First-principles data

According to r2SCAN, ZnBeTe2 [#115] has a bulk modulus of 54 GPa.
At the HSE06 level, CuPdAu7 [P312] shows a bulk modulus of 146 GPa.
According to r2SCAN+rVV10, Tc3Ge2As [#62] has a bulk modulus of 210 GPa.
At the r2SCAN level, NiIr3 [P4/mmm] shows a bulk modulus of 324 GPa.
At the MACE-MPA-0 (machine-learned potential) level, RbLi2ScSb2 [P-3m1] shows a bulk modulus of 25 GPa.
At the r2SCAN level, Zn4Ge2O7(O3) [#44] shows a bulk modulus of 92 GPa.
According to r2SCAN, VO2 (vanadium dioxide) [#14] has a bulk modulus of 234 GPa. Experiment gives VO2 (monoclinic M1, P21/c) a bulk modulus of 213 GPa (300 K, high-pressure powder XRD).
At the r2SCAN level, ZrRuIrGa [#216] shows a bulk modulus of 222 GPa.
At the PBEsol level, In4P3Sb [#25] shows a bulk modulus of 59 GPa.
According to r2SCAN, AuAs [P42/mmc] has a bulk modulus of 86 GPa.
According to r2SCAN+U, LaMoO4 [#15] has a bulk modulus of 132 GPa.
At the r2SCAN level, La4MgAg5 [#123] shows a bulk modulus of 54 GPa.